Calculated properties

| compound | space group | case | lab value | theory | remark | result |
|---|---|---|---|---|---|---|
| Ba2HfTiO6 | P4mm | N on O's site, site 1b at 0.5 0.5 0.96 | - | r²SCAN with HSE06 band edges | further charges may be stable | (3+/2+) level relative to the valence band maximum 1.19 eV; (3+/2+) level's depth below the conduction band minimum 2.87 eV; (2+/0) level relative to the valence band maximum 1.52 eV; (2+/0) level's depth below the conduction band minimum 2.53 eV; acceptor ionization energy (0/-) 1.61 eV; (0/-) level's depth below the conduction band minimum 2.45 eV |
| monoclinic NbVO5 | Cm, no. 8 | - | - | r2SCAN | - | net magnetization 0.00 μB/atom |
| rock-salt InP | Fm-3m, no. 225 | - | bulk modulus 130 GPa (NaCl, high-pressure phase, extrapolated to zero pressure, ADXD) | MACE-MPA-0 (machine-learned potential) | - | B0 81 GPa |
| tetragonal Ti3PdAg2 | P4/mmm, no. 123 | - | - | HSE06 | doubtful: it includes the strain energy of another functional's geometry | formation energy -0.15 eV per atom |
| La5PtIn2 | Pbam | - | - | r2SCAN | - | Re εr at 633 nm wavelength -4.4; imaginary permittivity ε″ at 633 nm 18 |
| rhombohedral CsBiIn2Cl6 | R3, no. 146 | - | - | r²SCAN shifted to the HSE06 gap + spin-orbit coupling | - | n∞ 2.00; clamped-ion dielectric permittivity ε(∞) 4.01; refractive index at a wavelength of 589 nm 2.11; Δn(λ → ∞) 0.011; birefringence Δn at 589 nm 0.016; νd 10 |
| tetragonal TlPuO | P4/nmm, no. 129 | - | - | r2SCAN | - | Tl 6s contribution to N(EF) in states per eV per Tl atom 0.048; Tl 6p contribution to N(EF) in states per eV per Tl atom 0.53; Pu 6d contribution to N(EF) in states per eV per Pu atom 0.33; Pu 5f contribution to N(EF) in states per eV per Pu atom 1.58; O 2p contribution to N(EF) in states per eV per O atom 0.050 |
| monoclinic NaLiMn(CO3)(PO4) | P2_1, no. 4 | - | - | r²SCAN+U shifted to the HSE06 gap | - | refractive index for 589 nm light polarised at an angle of 19° to the a-axis 1.61; index of refraction for b-polarized light (589 nm) 1.76; refractive index (589 nm, 19° from c) 1.83 |
| triclinic Cr3V(PO4)6 | P1, no. 1 | - | - | r²SCAN+U | - | electron DOS effective mass 5.3 m_e; effective density of states in the conduction band at room temperature 3.1e+20 per cm³; energy distance to the next-lowest conduction band with the same spin orientation 0.02 eV; absolute energy difference between the majority- and minority-spin conduction band edges 1.44 eV; mh* 5.8 m_e; hole DOS effective mass 3.9 m_e |
| ZrO2(100) [Pca2_1]/Gd2Ti2O7(100) [Fd-3m] | - | - | - | r²SCAN+rVV10 with HSE06 band edges | 4f levels left out | VBO (ZrO2 − Gd2Ti2O7) 0.92 eV; CBO (ZrO2 − Gd2Ti2O7) 1.93 eV |
| orthorhombic Rb2U2S5 | Cmce, no. 64 | - | - | r²SCAN+rVV10 | - | CBM effective mass 10.00 m_e |
| monoclinic KNaAgBr3 | P2_1/m, no. 11 | - | - | r²SCAN+rVV10 shifted to the HSE06 gap | - | n∞ 1.78; clamped-ion dielectric permittivity ε(∞) 3.15; refractive index at a wavelength of 589 nm 1.82; Δn(λ → ∞) 0.023; birefringence Δn at 589 nm 0.027; νd 25 |
| orthorhombic Ti3CrIr2 | Cmmm, no. 65 | - | - | r2SCAN | - | total DOS at the Fermi energy calculated with SOC 0.25 per eV per atom; cohesive energy with SOC 5.76 eV per atom |
| MgZn2O3 | I-4m2 | at 5 GPa | MgZn2O3 (alloy, P63mc): band gap 3.99 eV (film, optical transmission) | r2SCAN | - | calculated minimum direct band gap 2.034 eV |
| rhombohedral Y2Ru3Ga | R-3m, no. 166 | - | - | r2SCAN | - | 450 nm reflectance 54 %; 550 nm reflectance 58 %; 633 nm reflectance 62 %; 650 nm reflectance 63 % |
| Cu2ZnSnS4 | I-42m | - | - | r2SCAN | - | (s11 + s12) at T = 0 K 11.2 1/TPa; 0 K compliance matrix element S13 -6.88 1/TPa; 0 K compliance matrix element S33 18.3 1/TPa |